DFT results

Crystal  Space group  System  Functional  Remark  Result  measured
Ni4Cu3Sn  Pmma  -  r2SCAN  -  3d-projected local density of states at the Fermi level per eV per nickel atom 0.62; 3d-projected local density of states at the Fermi level per eV per copper atom 0.16; 5s-projected local density of states at the Fermi level per eV per tin atom 0.072; 5p-projected local density of states at the Fermi level per eV per tin atom 0.29  -
(111) half-Heusler HfCoSb surface  -  spin-unpolarized  r2SCAN  may be polar  surface energy γ 1.98 J/m²  -
VPd₆Cd  P4/mmm  -  r2SCAN  -  resistivity × MFP, worst axis 23.5 ×10⁻¹⁶ Ω m²  -
RbLaSi₂Te₂O₁₂  P312  -  a learned potential, harmonic, on a structure that the potential relaxed and DFT didn't  -  lowest zone-center optical phonon frequency (MLIP, imaginary shown as negative) 69 cm^-1; ω_max(Γ) (MLIP, no LO-TO splitting) 837 cm^-1; lowest vibrational wavenumber among modes that double the unit cell (machine-learned force field, negative when imaginary) 25 cm^-1; most negative phonon frequency (MLIP, 0 if no imaginary modes) 0 cm^-1; highest phonon wavenumber calculated with a machine-learning force field 839 cm^-1; average phonon frequency from a machine-learning interatomic potential 441 cm^-1  -
CsRb5Au2Br4  C2/m  -  PBEsol  -  static dielectric constant 5.8  -
Cs3H2F  Immm  -  SCAN+rVV10  -  calculated direct gap E_g,dir 3.097 eV  -
SrTiO3  P21/m  holes  HSE06 + spin-orbit coupling  -  Seebeck coefficient S at T = 900 K and doping concentration 1e+18 cm⁻³ 821 μV K⁻¹; Seebeck coefficient S at T = 900 K and doping concentration 1e+19 cm⁻³ 623 μV K⁻¹; Seebeck coefficient S at T = 900 K and doping concentration 1e+20 cm⁻³ 424 μV K⁻¹; Seebeck coefficient S at T = 900 K and doping concentration 1e+21 cm⁻³ 228 μV K⁻¹  -
Zr₂VMo₂  R-3m  using the Ti₂VMo₂ cell parameters  r2SCAN  without LO-TO splitting  highest phonon wavenumber at q = 0 (without LO–TO splitting) 286 cm^-1  -
Sc2ZrZn  P4/mmm  -  PET-OMat-S (machine-learned potential)  -  lowest q = 0 optical phonon frequency ν_opt (minus sign if imaginary) 118.3 cm^-1  -
Na₃BP₂  P2₁/c  Gd substituting for Na, at (0.24, 0.07, 0.98) on a 4e lattice site  r²SCAN with HSE06 band edges  -  PL band width W(300 K) for electron capture by the +2 state 0.38 eV  -
tetragonal YSi₂ (001)/Li₂S (110), fit 2  -  -  r²SCAN+rVV10  -  smallest cross-interface atomic separation 2.59 Å; interfacial dipole energy 1.18 eV  -
LiNbO3-type ZnGeO₃  R3c  -  LAK  -  mean atomic volume 9.7 Å^3/atom  -
Ba2Mo2N5  C2/m  -  r2SCAN  -  mean atoms-in-molecules (AIM) basin volume for Ba 24.9 Å3; mean atoms-in-molecules (AIM) basin volume for Mo 11.3 Å3; mean atoms-in-molecules (AIM) basin volume for N 15.7 Å3  -
Ba₇I₂Br₁₂  P-6  -  r²SCAN+rVV10  -  B/G ratio 2.64; longitudinal wave speed c_L 3.03 km/s; transverse sound velocity 1.52 km/s; average sound velocity 1.71 km/s; Debye temperature T_D 155 K; glass limit of κ_lat 0.31 W m⁻¹ K⁻¹  -
Li₂MgBr₄  Cmmm  -  r2SCAN  -  electron effective mass m_n* (density of states) 0.33 m0; CB effective density of states at 300 K 4.8e+18 cm^-3; ΔE to next CB 1.11 eV; hole mass 1.9 m0; effective hole mass for density of states calculations 6.0 m0; valence band effective density of states N_v at 300 K 3.7e+20 cm^-3  -
Li₃SrOsN₃  R-3  -  r²SCAN shifted to the HSE06 gap  -  refractive index in the long-wavelength limit 3.20; electronic part of the relative permittivity (ε_el) 10.3; refractive index at 589 nm 2.74; optical anisotropy Δn in the long-wavelength limit 0.327; birefringence at 589 nm 0.333; direct-transition absorption onset at α = 1 × 10⁴ cm⁻¹ 0.97 eV  -
LaCuSe₂  P2₁/c  F substituting for Se, Wyckoff site 4e at 0.09, 0.72, 0.5, growth conditions giving the lowest defect formation energy  r²SCAN with HSE06 band edges  -  formation energy with the Fermi level at midgap 1.55 eV  -
Fm-3m ThN(100) on C2/m Zn2V2O7(110)  -  -  r²SCAN+rVV10  this method failed a lab check: work of separation  interfacial work of separation 2.48 J/m²  -
CdAl4As4S  R3m  electrons  r²SCAN + spin-orbit coupling  -  maximum PF/τ at 300 K 9.6 ×10¹⁰ W/(m K² s); maximum PF/τ at 600 K 25 ×10¹⁰ W/(m K² s); maximum PF/τ at 900 K 42 ×10¹⁰ W/(m K² s)  -
CaAl2Br8  C2/m  -  r²SCAN+rVV10  -  hole effective mass along the b axis 2.8 m0; [101] hole mass 7.2 m0; valence-band hole effective mass at an angle of 21° to c 11 m0  -
YIr₂In₇  I4/mmm  -  r2SCAN  -  V_zz(Y) 0.66 ×10²¹ V/m²; quadrupole asymmetry parameter for yttrium 0.00  -
Cr₄ZnGeC₂  P-6m2  -  r2SCAN  -  ⟨q_Bader⟩(Cr) 1.06 e; ⟨q_Bader⟩(Zn) -0.43 e; ⟨q_Bader⟩(Ge) -0.62 e; ⟨q_Bader⟩(C) -1.60 e  -
Li2SnGeSeS3  Cm  -  PBEsol  -  incompressibility 26 GPa  -
Rb₂ZrW₃O₁₂  C2  -  r²SCAN + spin-orbit coupling  -  spin-orbit-induced spin splitting in the valence band 2 meV; conduction-electron spin splitting 160 meV; CB spin-splitting coefficient α 0.48 eV Å  -
clinopyroxene NaGe₂VO₆  -  -  r²SCAN+U  -  mean atomic volume 11.6 Å^3/atom  volume = 11.60 Å³/atom (diffraction)
Ca5MgPd6  Immm  -  r2SCAN  -  shear modulus of elasticity 22.5 GPa; Young's modulus of elasticity 60.4 GPa; Poisson's ratio 0.34; theoretical density 5.82 g/cm³; bulk modulus −V(∂P/∂V) 64.9 GPa; universal anisotropy factor A_U 0.45  -
MgMnI4  R-3m  -  r²SCAN+U+rVV10  -  E above hull 0.0 meV/atom; theoretical density 4.76 g/cm³; formation enthalpy with spin-orbit coupling -1.017 eV atom⁻¹  -
Pb₄CdS₅  Immm  -  PET-MAD-S 1.6 (machine-learned potential)  without LO-TO splitting  highest phonon wavenumber at q = 0 (without LO–TO splitting) 247 cm^-1  -
Al5Sb3Se3  Pmm2  -  r²SCAN and r²SCAN+rVV10  -  largest electro-optic tensor element r_ij 1.92 pm/V; max. electro-optic FOM (n³r) 39.7 pm/V; maximum n³r/ε with ε along the applied field 3.99 pm/V  -
Ca₂Fe₂Co₃C₄  Fmmm  -  r2SCAN  -  DOS at E_F 0.16 per eV per atom  -
SiS  Cmc2₁  free-standing 2D crystal, 4-layer slab  rVV10  -  cleavage energy 0.34 J/m²  -
YPtSb (100)/TeO₂ (101)  -  -  r²SCAN+rVV10  -  interfacial work of separation 1.20 J/m²; smallest cross-interface atomic separation 2.10 Å; interfacial dipole energy -0.20 eV  -